compound; symmetry; system; functional; remark; theoretical electronic band gap [eV]; experimental value
C4H6ClLiO6; P-1, no. 2; -; HSE06; -; 7.08; -
RhNiMnTa; I-4m2, no. 119; -; LDA; -; 0.00; -
SnPdF6; P-31c, no. 163; -; r2SCAN; -; 2.42; -
InK3F6; I4/m, no. 87; -; r2SCAN0; -; 8.72; -
PbS2; Pnnm, no. 58; -; WC; -; 0.49; -
MnSc3Mg2S8; R-3m, no. 166; -; r2SCAN; -; 0.00; -
ordered SnS0.2Te0.8; Imm2, no. 44; pressure: 2 GPa; HSE06; -; 0.00; -
InTe; Fm-3m, no. 225; uniaxially strained by -2% along [111]; HISS; -; 0.00; unstrained InTe (tetragonal TlSe-type, I4/mcm): band gap 0.4 eV (77 K, scanning tunnelling spectroscopy)
AlInSc2N4; P4mm, no. 99; ε_biax = +1.5% in the (001) plane; LDA; -; 0.26; -
O; P41212; at 6 GPa; SCAN+rVV10; -; 0.67; -
B6O7N5H11; P2_1, no. 4; -; HSE06+D3; -; 6.36; -
GaCoFe2; P4/mmm, no. 123; -; r2SCAN; -; 0.00; -
HoCsS2; R-3m, no. 166; -; HSE06; 4f levels left out; 3.00; -
LiZrRhGe; F-43m; -; HSE06; -; 2.08; -
SrAuP; P213; -; HSE06; -; 1.16; -
MgBa2SbAs; Cmc2_1, no. 36; -; HSE06; -; 1.37; -